Computed values

crystal & space group & case & functional & remark & result & experimental value \\
\hline
Zr4P3S & R-3m & - & r2SCAN & - & bare Drude plasma energy 5.02 eV; smallest principal value of unscreened ħω_p 3.24 eV; lowest volume plasmon energy E$_p$ 19.10 eV; −ε′/ε″ (633 nm) 0.55; solar absorptance of an opaque sample 39 %; T$_{lum}$ (film thickness 10 nm) 41 % & - \\
F3Li2Rb(100) surface & Immm & d_slab = 5.8 Å & HSE06 & - & E$_{vac}$ − E$_{VBM}$ 8.20 eV & - \\
Cd3Hg3Se2S4 & Cm & - & PET-MAD-S 1.6 (machine-learned potential) & - & lowest zone-center optical phonon frequency (negative if imaginary) 24.20 cm-1 & - \\
La2Bi4O9 & C2 & - & r2SCAN & - & theoretical volume deformation potential of the minimum direct band gap 4.49 eV; hydrostatic bulk modulus 75.5 GPa & - \\
monoclinic Sr$_2$HgO$_2$Cl$_2$ & C2/m & (001) biaxial strain, ε = +1% & HSE06+BSE & - & binding energy E$_{bind}$ of the lowest momentum-direct exciton 1.387 eV; photon energy of the first optically allowed exciton resonance 4.550 eV; index of refraction n at a wavelength of 589 nm accounting for electron-hole attraction 1.970 & - \\
orthorhombic VWIrPt & Pmmm & - & r2SCAN & - & average Bader charge of V 1.18 e; average Bader charge of W 0.80 e; average Bader charge of Ir -0.92 e; average Bader charge of Pt -1.05 e & - \\
monoclinic BaNiSn & C2/m & - & r2SCAN+rVV10 & - & heat of formation -0.44 eV per atom & - \\
orthorhombic HfCoAs & Pnma & - & r2SCAN & - & magnitude of the Co quadrupole coupling constant 17.4 MHz; highest NQR transition frequency for Co 3.71 MHz; arsenic electric field gradient (V$_{zz}$) 6.35 ×10²¹ V/m²; arsenic electric field gradient (EFG) asymmetry parameter 0.05; magnitude of the As quadrupole coupling constant 47.8 MHz; highest NQR transition frequency for As 23.9 MHz & - \\
TiCuGa & P-6m2 & - & r2SCAN & - & net spin moment 0.00 μB per atom & - \\
orthorhombic In$_4$As$_3$P & Pmm2 & - & r2SCAN + spin-orbit coupling & The undoped crystal's own electrons and holes change the coefficient by 10 μV/K or more up to 10¹⁸ per cm³ at 600 K and up to 10¹⁹ at 900 K, and the second set's often at heavier doping and lower temperature too. Those values, of which some even have their sign reversed, hang on the gap, and on giving electrons and holes the same relaxation time. r2SCAN usually makes a gap too narrow. HSE06 gives these bands a gap of 0.59 eV & S$_a$ (undoped, 600 K) -179 uV/K; S$_a$ (undoped, 900 K) -118 uV/K & - \\
hübnerite (MnWO4) & - & - & SCAN & without LO-TO splitting & highest optical phonon frequency at Γ 853 cm-1 & highest zone-centre phonon = 885 cm⁻¹ (Raman scattering) \\
NiSn & - & film, in (11$\bar{2}$0) orientation,, ca. 14 Å thick, outermost tin exchanged for antimony & PBEsol & - & average nearest-neighbour interatomic distance 2.528 Å; thickness excluding van der Waals radii 11.81 Å; shortest interatomic distance between a substituted site and the remainder of the film 2.512 Å & - \\
orthorhombic GaAl$_4$Sb$_5$ & Imm2 & missing antimony atom, at (0, 0.5, 0.75) on the 2b Wyckoff position & r2SCAN+rVV10 with HSE06 band edges & further charges may be stable & zero-phonon line for electron capture in charge state -2 0.86 eV; lattice reorganization energy λ (e⁻ capture, initial q = -2) 0.12 eV; average phonon energy ⟨ħω⟩ for electron trapping at a defect of charge -2 26 meV; lower-bound Huang-Rhys factor for capture of an electron by the defect with charge -2 4.7; configuration-coordinate crossing-point barrier for electron capture by the -2 charge state 1.11 eV; emission peak energy for radiative electron capture in charge state -2 0.73 eV & - \\
monoclinic C$_2$H$_4$K$_2$N$_2$O$_5$ & P2$_1$/c & missing hydrogen atom, Wyckoff position 4e at (0.41, 0.15, 1.01) & r2SCAN+rVV10 with HSE06 band edges & - & number of singly occupied orbitals in the +1 charge state 0.00; number of singly occupied orbitals in the 0 charge state 1; number of singly occupied orbitals in the -1 charge state 0.00 & - \\
rhombohedral Pb$_3$CdSnS$_5$ & R3m & - & r2SCAN & - & directional harmonic mean hole mass ⟨1/m$_h$*⟩⁻¹ 0.269 m_e & - \\
NaBaBO3 & C2/m & - & r2SCAN & - & energy separation between the two highest valence bands 0.08 eV & - \\
tetragonal Ba$_4$Hf$_3$O$_{10}$ & I4/mmm & missing oxygen atom, Wyckoff position 4e at (0, 0, 0.07) & DD-RSH-CAM & further charges may be stable & double donor level (+2/+1) above E$_v$ 4.09 eV; double donor level (+2/+1) below E$_c$ 2.34 eV; donor level (+1/0) above E$_v$ 5.08 eV; donor level (+1/0) below E$_c$ 1.36 eV & - \\
wolframite-type GaTaO$_4$ & - & - & r2SCAN & - & mean α$_L$ (1000 K) 6.8 ppm/K; mean α$_L$ (1300 K) 6.9 ppm/K & - \\
Sr2MgAg3Al4 & P-4m2 & - & r2SCAN & - & strontium electric field gradient (V$_{zz}$) 2.81 ×10²¹ V/m²; strontium electric field gradient (EFG) asymmetry parameter 0.20; magnitude of the Sr quadrupole coupling constant 20.7 MHz; highest NQR transition frequency for Sr 3.44 MHz; magnesium electric field gradient (V$_{zz}$) -0.73 ×10²¹ V/m²; magnesium electric field gradient (EFG) asymmetry parameter 0.00 & - \\
Ca2TaVO6 & P-1 & - & r2SCAN+U & - & second-order elastic constant C$_{45}$ -4.6 GPa; second-order elastic constant C$_{46}$ 1.6 GPa; second-order elastic constant C$_{56}$ 3.6 GPa & - \\
orthorhombic La$_2$Sn$_3$Bi$_3$ & Pmmm & - & r2SCAN+rVV10 & metallic, and in good metals electrons carry most of the heat & K/G 3.44; P-wave velocity V$_P$ 3.01 km/s; transverse speed of sound 1.38 km/s; average acoustic velocity 1.55 km/s; Debye temperature 150 K; glass limit of κ$_{lat}$ 0.34 W/m-K & - \\
rhombohedral YAuS$_2$ & R$\bar{3}$m & - & r2SCAN+rVV10 & - & ρ$_{calc}$ 5.53 g/cc; formation energy ΔE$_{cp}$ relative to the most competing phases 72 meV atom⁻¹; energy of cohesion 5.02 eV per atom & - \\
rhombohedral Cd$_2$Zn$_2$SSe$_3$ & R3m & - & PET-OMAD-S (machine-learned potential) & without LO-TO splitting & highest optical phonon frequency at Γ 285 cm-1 & - \\
B5N2PAs2 & Cm & - & LDA & - & V/N 9.6 A^3/atom & - \\
rhombohedral KLaTe$_2$(10$\bar{1}$4) surface & R$\bar{3}$m & - & r2SCAN+rVV10 & about 0.5 eV less on a face of like energy & surface ionisation potential from a semi-local functional 4.94 eV; surface electron affinity (semilocal DFT) 3.02 eV & - \\
monoclinic Ba$_2$CaGa$_2$As$_4$ & C2/m & - & r2SCAN+rVV10 & - & barium electric field gradient (V$_{zz}$) -2.40 ×10²¹ V/m²; barium electric field gradient (EFG) asymmetry parameter 0.46; magnitude of the Ba quadrupole coupling constant 13.7 MHz; highest NQR transition frequency for Ba 7.09 MHz; calcium electric field gradient (V$_{zz}$) 3.81 ×10²¹ V/m²; calcium electric field gradient (EFG) asymmetry parameter 0.03 & - \\
rhombohedral AlF$_3$(01$\bar{1}$2)/cubic RbI(110) heterointerface & - & - & r2SCAN+rVV10 with HSE06 band edges & - & valence band discontinuity ΔE$_v$ (positive if higher in AlF$_3$) -5.53 eV; conduction band discontinuity ΔE$_c$ (positive if higher in AlF$_3$) 0.608 eV & - \\
tetragonal TaNbSi$_2$As$_2$(101) surface & P4mm & terminated by a half layer of As over Si and, on the other side, terminated by a half layer of As over As & r2SCAN & - & surface energy γ̄ (mean of top and bottom surfaces) 1.97 J/m2; mean direction-averaged surface stress (tensile positive) 2.4 N/m & - \\
tetragonal Sr$_3$Al$_2$O$_6$ & I4/mmm & - & the Bethe-Salpeter equation (on r2SCAN's bands) & - & lowest singlet exciton binding energy from the Bethe–Salpeter equation 0.824 eV; singlet–triplet exchange splitting of the lowest exciton 22.4 meV; offset above S$_1$ of the lowest singlet exciton that is not optically dark 675 meV & - \\
tetragonal ZnGa$_2$SiAs$_4$ & I$\bar{4}$2m & magnesium on the gallium site & HSE06 & - & acceptor level (0/-1) above E$_v$ 0.02 eV; acceptor level (0/-1) below E$_c$ 1.66 eV & - \\
tetragonal Sr$_5$IrSnN$_2$ & P4/mmm & - & HSE06 & not the ground state & maximum local spin moment 0.863 μB & - \\
stannite Cu2CdSnS4 & I-42m & Cu vacancy, in the growth that favours it most & r2SCAN with HSE06 band edges & - & defect formation energy at the valence band maximum (q = 0) 1.05 eV; defect formation energy at the valence band maximum (q = -1) 1.11 eV & - \\